Calculated properties

Tl2OsBr4F2 in C2/m was studied in hybrid DFT (HSE06), where its theoretical least direct gap equals 2.06 eV.
lithium trihydrogen selenite in Pc, no. 7 was studied in PBE+D3, where its theoretical least direct gap equals 4.39 eV. Experiment gives Li(H2SeO3)(HSeO3) (Pc) an optical gap of 4.9 eV (single crystal, 293 K, optical absorption edge).
Gd2CrSbO7 in Imma was studied in hybrid DFT (HSE06), where its theoretical least direct gap equals 3.90 eV and its theoretical band gap with spin-orbit coupling equals 3.34 eV.
Within hybrid DFT (HSE06), PdPmSbO6 in P-31c, no. 163 (remark: 4f levels left out) is found to have a theoretical least direct gap of 3.61 eV, a theoretical band gap with spin-orbit coupling of 3.60 eV and a theoretical least direct gap with spin-orbit coupling of 3.61 eV.
AlCdSiAs3 in P21, no. 4 was studied in HSEsol, where its theoretical least direct gap equals 2.02 eV and its density equals 4.71 g/cm³.
NdNaSe2 in R-3m, no. 166 was studied in hybrid DFT (HSE06) (remark: 4f levels left out), where its theoretical least direct gap equals 3.32 eV.
Within hybrid DFT (HSE06), BiSr2BaNa3Sb2 in Amm2, no. 38 is found to have a theoretical least direct gap of 1.35 eV, a theoretical band gap with spin-orbit coupling of 1.02 eV and a theoretical least direct gap with spin-orbit coupling of 1.02 eV.
Within hybrid DFT (HSE06), K3La2PrO6 in C2/m (remark: 4f levels left out) is found to have a theoretical least direct gap of 5.18 eV.
Within hybrid DFT (HSE06), CaFe3O13P3 in P21/m, no. 11 is found to have a theoretical least direct gap of 3.41 eV.
Within r²SCAN+U, VNiF4 in I4/mmm, no. 139 is found to have a theoretical least direct gap of 0.84 eV.
Within hybrid DFT (HSE06), WLiF6 in P-1, no. 2 is found to have a theoretical least direct gap of 2.14 eV.
Within hybrid DFT (HSE06), PdNiFrF5 in Imma, no. 74 is found to have a theoretical least direct gap of 3.16 eV and a theoretical band gap with spin-orbit coupling of 3.12 eV.
Within r²SCAN+U, SrLa3NiCoO8 in Pm is found to have a theoretical least direct gap of 1.01 eV.
Sn2PaNa3Se6 in C2/m, no. 12 was studied in hybrid DFT (HSE06), where its theoretical least direct gap equals 1.80 eV, its theoretical band gap with spin-orbit coupling equals 1.61 eV and its theoretical least direct gap with spin-orbit coupling equals 1.66 eV.
Within hybrid DFT (HSE06), PuMnNaCl6 in P-31c, no. 163 is found to have a theoretical least direct gap of 3.65 eV.
Within hybrid DFT (HSE06), CaAgLiCl4 in Imma, no. 74 is found to have a theoretical least direct gap of 4.88 eV and a theoretical band gap with spin-orbit coupling of 4.83 eV.
Within hybrid DFT (HSE06), langasite-type NbAl3Ca3Si2O14 is found to have a theoretical least direct gap of 5.68 eV and a theoretical band gap with spin-orbit coupling of 5.59 eV.
anti-CdCl2-type cesium oxide was studied in hybrid DFT (HSE06), where its theoretical least direct gap equals 2.92 eV and its theoretical band gap with spin-orbit coupling equals 2.26 eV. When it is measured, the smallest direct gap is 2.2 eV (powder, 4.2 K, optical absorption) and the band gap is 1.65 eV (powder, 4.2 K, optical absorption).
Within hybrid DFT (HSE06), Ga2InNaCl8 in P-3, no. 147 is found to have a theoretical least direct gap of 5.74 eV and a theoretical band gap with spin-orbit coupling of 5.49 eV.
K5RbO2Cl2 in Amm2, no. 38 was studied in hybrid DFT (HSE06), where its theoretical least direct gap equals 2.32 eV and its theoretical band gap with spin-orbit coupling equals 2.32 eV.
Within hybrid DFT (HSE06), C21H15F2NO in P21, no. 4 is found to have a theoretical least direct gap of 3.93 eV and a theoretical band gap with spin-orbit coupling of 3.93 eV.
AuRuP2O8 in P-1, no. 2 was studied in hybrid DFT (HSE06), where its theoretical least direct gap equals 1.99 eV.
Within hybrid DFT (HSE06), Nb2ScK3O8 in P-3m1, no. 164 is found to have a theoretical least direct gap of 5.69 eV and a theoretical band gap with spin-orbit coupling of 5.56 eV.
AlBeY2BO7 in P21, no. 4 was studied in hybrid DFT (HSE06), where its theoretical least direct gap equals 6.92 eV and its theoretical band gap with spin-orbit coupling equals 6.84 eV.